* Cu2HfIn [Fm-3m, cubic]: r²SCAN electronic density of states near the Fermi level (within about 0.2 eV) 0.302 states/eV per atom, average electron speed at the Fermi level 7.796 10⁵ m/s, Drude plasma energy ħω_p averaged over directions 5.603 eV, orientation-averaged ρλ product 12.49 10⁻¹⁶ Ω m²
* MgAgSb [P63mc]: GGA-PBEsol electronic density of states near the Fermi level (within about 0.2 eV) 0.161 states/eV per atom, isotropic shear modulus μ (Hill approximation) 14.63 GPa, E_VRH 40.86 GPa, elastic stiffness constant C11 92.36 GPa, elastic stiffness constant C12 78.03 GPa, elastic stiffness constant C13 37.96 GPa; vs experiment: MgAgSb (I-4c2): Young's modulus = 55 GPa (polycrystal, nanostructure, indentation)